Calculated properties

Heusler Co$_{2}$TaAl was studied in r²SCAN, where its magnetic moment equals 0.5 μB per atom. As measured, it has a saturation moment per atom of 0.375 μB.